Values from experiment

According to lab measurements, Co2MnSn (Cu2MnAl type, Fm-3m, Z = 4) has a cell volume V of 216.3 Å³.

In the laboratory, NdCo2P2 (I4/mmm, Z = 2, 295 K, powder X-ray diffraction) shows a cell volume V of 146.7 Å³.

According to lab measurements, K4Mn3F12 (I41/amd, Z = 4, diffraction) has a cell volume V of 1138 Å³.

According to lab measurements, Ta3CoAl2C (eta (filled Ti2Ni type), Fd-3m, Z = 16) has a cell volume V of 1545 Å³.

In the laboratory, MnV2O4 (tetragonal distorted spinel, I41/a, 28 atoms per cell, powder, 6 K, Rietveld refinement of X-ray and neutron diffraction) shows a cell volume V of 310.7 Å³.

In the laboratory, V2GeC (Cr2AlC type, P63/mmc, Z = 2) shows a cell volume V of 95.54 Å³.

In the laboratory, ScAlO3 (Pnma, 20 atoms per cell, 283 K, diffraction) shows a cell volume V of 186.1 Å³.

In the laboratory, CaTl (CsCl type, Pm-3m, 2 atoms per cell) shows a cell volume V of 57.11 Å³.

In the laboratory, PbO2 (plattnerite, P42/mnm, 6 atoms per cell) shows a cell volume V of 83.03 Å³.

In the laboratory, WSi2 (C11, tetragonal, I4/mmm, Z = 2) shows a cell volume V of 80.72 Å³.

In the laboratory, SbI3 (trigonal (red), AsI3 type, R-3, hexagonal axes, 24 atoms per cell, 298 K, X-ray powder diffraction) shows a cell volume V of 1016 Å³.

In the laboratory, ScTa(PbO3)2 (Fm-3m, Z = 4, powder X-ray diffraction) shows a cell volume V of 538.6 Å³.